DFT results

formula; space group; case; expt.; functional; mean atomic volume [Å³/atom]
SrLaPt; Pmmn; -; -; r2SCAN+rVV10; 37
Na3VTe4; R3m; P = 4.5 GPa; -; PBEsol; 25
Ag3SbO4; P-43n; uniaxial strain ε = -2% along [110]; -; BEEF-vdW; 16
C13H13N; P2_1; -; -; r2SCAN+rVV10; 8
Co3Ni; P4/mmm; -; -; r²SCAN; 11
ZrSiS4; I4_1/amd; P = 2 GPa; -; PBEsol; 20
rhombohedral perovskite lanthanum aluminate; -; -; volume = 11.05 Å³/atom (diffraction); PBEsol+D3; 11
KVOBr3Cl; P1; (001) in-plane biaxial strain of +1.5%; -; PBEsol; 26
Mn2Pt2Ni3; Cmmm; -; -; r²SCAN; 14
CsRbTe; P4/nmm; (001) in-plane biaxial strain of -3%; -; PBEsol; 51
Sc6TeS12; R-3; -; -; PBEsol; 20
BaMgF4; Cmcm; -; BaMgF4 (Cmc21): volume = 14.53 Å³/atom (250 K, diffraction); r²SCAN; 14
Sc4AlGeN2; P-6m2; -; -; r²SCAN; 16
Rb5Fe3O6; I-42d; -; -; r2SCAN+U; 20
CdHg3Se3Te; R3m; -; -; HSE06; 31
Hf3Ti3Te4Se2; R32; superlattice with 1/1 periodicity; -; r²SCAN; 21
V6AlGe; Pm-3; -; -; r²SCAN; 13
BaNiCu2; R3m; (0001) in-plane biaxial strain of +2%; -; MACE-MPA-0 (machine-learned potential); 22
Ag6AsPTe8; Pm; -; -; r²SCAN; 31
Pt3Te2; R32; -; -; LDA; 21
Rb2AcNpSe4; P2/m; -; -; r2SCAN+rVV10; 34
ordered Cd0.6Zn0.4S; Imm2; -; -; r2SCAN+D3(BJ); 23
C7H3F2N; P2_1/m; P = 1 GPa; C7H3F2N (P21/m) at ambient pressure: volume = 11.80 Å³/atom (172 K, diffraction); rVV10; 11
SrHg2Cd9; I4_1/amd; -; -; r²SCAN; 23